According to HSE06@PBE, rhombohedral Zr₃Ge₃N₈ (R3, #146) (+2% biaxial strain in the (0001) plane, other dimensions held) has a calculated direct gap E_g,dir of 3.244 eV.

According to r2SCAN+D4, monoclinic ScNbI₆ (P2/m, #10) has a density ρ of 4.98 g/cm³, an energy above the convex hull of competing phases of 30 meV per atom and an electronic DOS g(E_F) of 0.00 per eV per atom.

According to DFT (r2SCAN), TaVC2 (P63/mmc) has a calculated band gap of 0.00 eV.

According to perturbation theory for the dielectric response (r2SCAN), α-SnSe (Pnma) has an optical dielectric constant entering the Fröhlich polaron model of 15.09.

According to PET-OMAD-S (machine-learned potential), cubic CuAg₃I₄ (P4̄3m, #215) has a shear sound speed (polycrystalline) of 1.109 km s⁻¹ and a θ_D from the mean sound velocity of 118.2 K.

At the hybrid DFT (HSE06) level, cubic Cs₂Pb₂O₃ (I2₁3, #199) shows a calculated band gap of 2.51 eV.

At the DFT (r2SCAN) level, tetragonal BaPtGe₃ (I4mm, #107) shows an average volume per atom of 21.7 Å³/atom. Experiment gives BaPtGe3 (I4mm) a volume of 21.31 Å³/atom (293 K, diffraction).

According to r2SCAN+rVV10, rhombohedral NaZrSe₂ (R3̄m, #166) has a formation energy of -1.54 eV/atom.